{"formula": "Hf3Si", "sg": "Pm-3n, cubic", "xc": "r²SCAN", "volume [Å^3/atom]": 19.4}
{"formula": "Ag2CdSiSSe3", "sg": "Cm, monoclinic", "xc": "HSE06", "remark": "without LO-TO splitting", "highest optical phonon frequency at Γ [cm⁻¹]": 480}
{"formula": "BaCu2SnS4", "sg": "P3_121, trigonal", "lab value": "BaCu2SnS4 (trigonal P31): electronic permittivity 4.8 (film, spectroscopic ellipsometry)", "xc": "r²SCAN", "high-frequency relative permittivity": 7.85, "ionic contribution to the dielectric constant": 3.76, "refractive index (RI)": 2.80, "n_max − n_min": 0.070, "normal-incidence reflectance below the band gap": 0.225, "electronic polarizability [Å³ per formula unit]": 30.8}
{"formula": "NpF4", "sg": "C2/c", "xc": "r²SCAN+U", "mean Bader charge on neptunium atoms [e]": 2.92, "mean Bader charge on fluorine atoms [e]": -0.73}